DFT results

Ta2Co3Ru3 [Pmmm, No. 47]
functional: r2SCAN
bulk elastic modulus: 229 GPa

WTe2 [Pnma, No. 62]
functional: Boltzmann transport at a constant relaxation time (r2SCAN's bands fitted to HSE06's, with spin-orbit coupling)
p-type Fermi surface complexity factor N_v*K* at 10²⁰ cm⁻³ and 600 K: 1.8

ZrCuSi2 [P4/nmm, No. 129], (102) surface, CuSi-terminated, with Zr beneath
functional: r2SCAN
work function Φ: 4.38 eV

Zn2PI [Pna21, No. 33], Li substituting for Zn (Li(Zn))
functional: the study of a defect (r2SCAN+rVV10, against HSE06's band edges, with one trapped carrier's self-interaction removed)
formation energy of the dopant with the Fermi level at midgap: 1.13 eV

IrSb3 [Im-3, No. 204], biaxial ε_∥ = -0.8%, (111) plane
functional: SOGGA
atomic volume: 24.4 Å^3/atom
observed: unstrained IrSb3 (Im-3): volume 24.76 Å³/atom (diffraction)

Sr2RhIr3As4 [P-4m2, No. 115]
functional: r2SCAN
zz component of the Sr electric-field-gradient tensor in its principal axis system: -0.61 ×10²¹ V/m²
electric field gradient asymmetry η at the strontium nucleus: 0.48
Sr quadrupolar coupling constant C_Q (absolute value): 4.53 MHz
position of the highest-frequency peak in the strontium NQR spectrum: 0.741 MHz
electric field gradient asymmetry η at the rhodium nucleus: 0.00

Se-Sb glass (45 at.% Sb, balance Se)
functional: r2SCAN with HSE06's shift
remark: a learned potential made the glass
RI at 1550 nm: 3.527

CsTi2Cl7 [P21/m, No. 11]
functional: r2SCAN+U+rVV10 shifted to the HSE06 gap
RI at 589 nm (vibration direction 30° from a): 1.82
refractive index n for 589 nm light polarised at 31° to the c axis: 1.94
refractive index n_b at 589 nm: 1.96

GdCoGa2 [Cmmm, No. 65]
functional: r2SCAN
zz component of the Gd electric-field-gradient tensor in its principal axis system: 8.21 ×10²¹ V/m²
electric field gradient asymmetry η at the gadolinium nucleus: 0.20
Gd quadrupolar coupling constant C_Q (absolute value): 252 MHz
position of the highest-frequency peak in the gadolinium NQR spectrum: 127 MHz
zz component of the Co electric-field-gradient tensor in its principal axis system: -5.26 ×10²¹ V/m²
electric field gradient asymmetry η at the cobalt nucleus: 0.31

Ni2CoSbO6 [P1], 121Sb Mössbauer spectrum
functional: r2SCAN
Sb IS vs. InSb: 7.07 mm/s
quadrupolar coupling constant at the Sb nucleus: -2.54 mm/s
zz component of the Sb electric-field-gradient tensor in its principal axis system: 5.79 ×10²¹ V/m²
electric field gradient asymmetry η at the antimony nucleus: 0.24

AlSiS3 [P-31m, No. 162], at 600 kelvin
functional: r2SCAN+rVV10
median mean free path of heat-carrying phonons: 26 nm
median v_g of heat-carrying phonons: 4.4 km/s
median heat-carrier lifetime: 4.3 ps

MgScGaO4 [Imma, No. 74]
functional: r2SCAN
nearest-neighbour Ga–O distance: 1.88 Å
nearest-neighbour Mg–O distance: 2.09 Å
nearest-neighbour Sc–O distance: 2.09 Å

Y6BiAs5 [C2/m, No. 12]
functional: r2SCAN+rVV10
bulk elastic modulus: 78 GPa

Ba4PdCu3 [Pmm2]
functional: r2SCAN
remark: metallic, and in good metals electrons carry most of the heat
Pugh's ductility index (B/G): 1.95
longitudinal speed of sound: 2.36 km/s
v_t: 1.30 km/s
mean sound speed: 1.45 km/s
T_Debye: 135 K
minimum lattice thermal conductivity: 0.27 W m⁻¹ K⁻¹

V4WFe [P4/mmm, No. 123]
functional: r2SCAN
nearest-neighbour V–Fe distance: 2.56 Å
nearest-neighbour V–V distance: 2.59 Å
nearest-neighbour V–W distance: 2.63 Å

Rh6PdPt2 [P42/mnm, No. 136]
functional: r2SCAN
per-atom electron population of the occupied Rh(4d) states: 8.2
band center ε_4d − E_F of occupied Rh states: -2.99 eV
per-atom electron population of the occupied Pd(4d) states: 9.2
band center ε_4d − E_F of occupied Pd states: -3.41 eV
per-atom electron population of the occupied Pt(5d) states: 8.8
band center ε_5d − E_F of occupied Pt states: -3.87 eV

BaSn2VF8 [P-1]
functional: r2SCAN+U
energy above hull (E_hull): 88 meV/atom
calculated density: 4.89 g/cm^3
formation energy with SOC: -2.963 eV/atom

ZrNb3Cr2Mn6 [Cm], (110) surface
functional: r2SCAN
surface energy per unit area: 2.18 J/m2

A7 P [R-3m], at 600 K
functional: r2SCAN+rVV10
median mean free path of heat-carrying phonons: 12 nm
median v_g of heat-carrying phonons: 3.5 km/s
median heat-carrier lifetime: 3.0 ps

YHBrI [P63mc, No. 186], nanosheet, 2 layers thick
functional: r2SCAN+D3(BJ)
cleavage energy: 0.25 J/m2

BaScS2F [P4/mmm, No. 123], at 600 kelvin
functional: r2SCAN
median mean free path of heat-carrying phonons: 2.5 nm
median v_g of heat-carrying phonons: 3.1 km/s
median heat-carrier lifetime: 0.73 ps

In6As5N [P31m, No. 157]
functional: r2SCAN
calculated density: 5.775 g/cm^3
average nearest-neighbor distance ⟨d_NN⟩: 2.442 Å
lattice constant a: 7.229 Å
unit-cell edge length c: 6.845 Å
average distance from N to its 4 nearest neighbors: 2.208 Å
average distance from As to its 4 nearest neighbors: 2.643 Å

Na3BS3 [C2/c, No. 15]
functional: r2SCAN
∂E_g/∂p: -35.5 meV/GPa
calculated volume deformation potential of the band gap a_V: 0.79 eV
calculated logarithmic volume derivative of the minimum direct bandgap: 1.35 eV
B: 22.3 GPa

VBrCl2 [P-1, No. 2]
functional: r2SCAN+U+rVV10
hole effective mass along [100]: 1.9 m_e
hole effective mass m_h* at 11° from [010]: 24 m_e
valence-band hole effective mass at an angle of 11° to the reciprocal axis c*: 34 m_e

CoP2O6 [C2/c, No. 15]
functional: r2SCAN+U
energy above hull (E_hull): 0.0 meV/atom
calculated density: 3.50 g/cm^3

C8H18N2NiP2S2 [P21/c, No. 14]
functional: r2SCAN+SOC
r2SCAN-calculated gap including spin-orbit effects: 2.26 eV

Cd2ZnSe3 [I-4m2]
functional: PBEsol
lowest optical phonon frequency at Γ (imaginary shown as negative): 41.36 1/cm
direction-averaged lattice contribution to the thermal conductivity at room temperature: 5.573 W m⁻¹ K⁻¹
lattice thermal conductivity perpendicular to the c axis at room temperature: 6.020 W m⁻¹ K⁻¹
average lattice thermal conductivity of the isotopically pure crystal at room temperature: 5.694 W m⁻¹ K⁻¹
observed: Cd2ZnSe3 (alloy, P63mc): thermal conductivity 2.449 W/(m K) (295 K, photopyroelectric diffusivity and effusivity)

Fe3Ni2Pd [Cmmm, No. 65]
functional: r2SCAN
rigidity modulus: 77.2 GPa
elastic modulus: 204 GPa
Poisson's ratio σ: 0.32
calculated density: 9.01 g/cm^3
B: 187 GPa
universal elastic anisotropy index: 1.7

MgC2S2O6F6 [R-3, No. 148], (0001) surface
functional: r2SCAN+rVV10
E_vac − E_CBM (semilocal DFT): 0.63 eV
surface ionisation potential from a semi-local functional: 8.32 eV

Sr3Mg4Sn4 [Immm, No. 71]
functional: r2SCAN
elastic stiffness constant C11: 82.2 GPa
elastic stiffness constant C12: 32.3 GPa
elastic stiffness constant C13: 13.5 GPa
elastic stiffness constant C22: 69.5 GPa
elastic stiffness constant C23: 16.5 GPa
elastic stiffness constant C33: 100 GPa

Ba4Pt3O9 [P1, No. 1]
functional: r2SCAN shifted to the HSE06 gap
direct absorption edge (α = 1 μm⁻¹): 3.57 eV
calculated offset of the absorption onset above the band gap: 0.19 eV
direct absorption edge (α = 10 μm⁻¹): 4.07 eV
direct absorption coefficient at 589 nm: 0.00 per μm
photovoltaic efficiency limit of a 0.5 μm film from direct optical transitions: 1.0 %

Rb2PdC2 [P-3m1]
functional: r2SCAN
in-plane electron effective mass m*_ab: 0.90 m_e
electron effective mass along [001]: 0.26 m_e